Calculated properties

MgNi4Cu (F-43m); r2SCAN meta-GGA; g(EF): 0.65 per eV per atom
Zn2Ni12CuAg (No. 65), (001) in-plane biaxial strain of -2.25%; r2SCAN meta-GGA; magnetic moment per atom: 0.4 Bohr magnetons per atom
HfTa2V3N6 (No. 187); PET-OMat-S (machine-learned potential); lowest zone-center optical phonon frequency (negative if imaginary): 64.98 cm-1
SrB2O4 (No. 66); r2SCAN meta-GGA; energy above the hull (EAH): 97 meV per atom; cohesive energy of the solid: 6.47 eV per atom; mass per unit volume: 3.83 g cm⁻³
La3RhAl3Ge2 (No. 189); r2SCAN meta-GGA; stiffness matrix element C11: 110 GPa; stiffness matrix element C12: 52.4 GPa; stiffness matrix element C13: 60.6 GPa; stiffness matrix element C33: 164 GPa; stiffness matrix element C44: 73.8 GPa
chalcopyrite AgGaTe2, temperature: 600, bands: hse06, carriers: holes, doping: 19; strained cells' levels (r2SCAN, without spin-orbit coupling); deformation potential E_def of the valence band: 2.6 eV
AcRuCoO6 (No. 163); optPBE-vdW; calculated Eg: 0.0 eV
Ba2LuInSe5 (Cmc21); r2SCAN+rVV10; formation energy: -1.9 eV per atom
NaLiZnH4 (No. 63); r2SCAN meta-GGA; formation energy: -0.2 eV per atom
InAlP2 (No. 115), pressurized to 0.5 GPa; DD-r2SCANH; calculated Eg: 2.3 eV; vs experiment: In0.5Al0.5P (zincblende random alloy, F-43m): smallest direct gap = 2.6 eV (film, low-temperature optical absorption)
AsI3F6 (P-1); r2SCAN+rVV10; calculated lowest direct energy gap with spin–orbit effects: 1.59 eV
NbF4 (No. 139); r2SCAN+rVV10; pressure derivative of the highest mode frequency: 0.3 cm-1/GPa; mode gamma of the highest-energy phonon: 0.02; lowest mode Grüneisen parameter γi, excluding modes below 50 cm-1: -0.07; modulus of volume elasticity: 36 GPa
Y3Au (No. 62), (001) slab, outermost layer Au, subsurface Y; r2SCAN meta-GGA; tensile surface stress τ averaged over in-plane directions: -0.2 N/m
SiSeS (No. 46); r2SCAN+rVV10; average volume per atom: 26 A^3/atom
Na4ScSbO6 (No. 5); r2SCAN meta-GGA; bulk-to-shear modulus ratio: 1.51; vl: 6.46 km/s; shear sound velocity: 3.83 km/s; vm: 4.24 km/s; θD: 554 K; minimum phonon thermal conductivity: 1.5 W/(m·K)
Sr2Fe(CO3)F5 (P21/c); r2SCAN+U; mh at 2° to [100]: 4.0 mₑ; mh* (2° from c*): 16 mₑ
ScTi2S4 (C2/m); r2SCAN meta-GGA; orbital-resolved DOS at EF for Sc 3d (eV⁻¹ per Sc atom): 0.30; orbital-resolved DOS at EF for Ti 3d (eV⁻¹ per Ti atom): 1.13; orbital-resolved DOS at EF for S 3p (eV⁻¹ per S atom): 0.069
KBeCl2F (No. 62); r2SCAN meta-GGA; average volume per atom: 25 A^3/atom
Mg2La8Ag4ZnCu (P2/m); DFT (PBEsol); N(E) within ~0.4 eV of EF: 1.038 states/eV per atom; Hill-averaged shear modulus GH: 11.37 GPa; isotropic Young's modulus in the Voigt–Reuss–Hill (VRH) scheme: 31.77 GPa; highest Γ-point phonon frequency of the simulation cell: 200.7 cm-1; Poisson's ratio (Voigt–Reuss–Hill average): 0.397; polycrystalline longitudinal elastic wave velocity vl: 3.145 km/s
LaMgSn6 (No. 123); r2SCAN meta-GGA; electric field gradient (EFG) Vzz at lanthanum nuclei: 1.99 ×10²¹ V/m²; EFG asymmetry parameter η at the La site: 0.00; magnitude of CQ(La): 9.92 MHz; maximum lanthanum nuclear quadrupole resonance (NQR) frequency: 2.13 MHz; electric field gradient (EFG) Vzz at magnesium nuclei: -0.50 ×10²¹ V/m²; EFG asymmetry parameter η at the Mg site: 0.00
SrMg2Ag9 (R-3m); r2SCAN meta-GGA; average volume per atom: 20 A^3/atom
Mg2Ag3 (No. 12); r2SCAN meta-GGA; orbital-resolved DOS at EF for Ag 4d (eV⁻¹ per Ag atom): 0.026
Sc3Cu (No. 62), Ni atom occupying a Cu lattice site (Ni_Cu), 1 out of 8; r2SCAN meta-GGA; cell length a: 6.253 Å; unit cell dimension b: 8.817 Å; unit-cell edge length c: 6.058 Å; doped-site bond distance d_avg, averaged over the 8 nearest neighbours: 2.758 Å; per-atom volume change ΔV/V0: -0.126 %
LaLuSi2O7 (No. 5); HSE06+BSE (remark: doubtful); exciton binding energy (lowest direct state): 0.823 eV; BSE refractive index at 589 nm: 1.835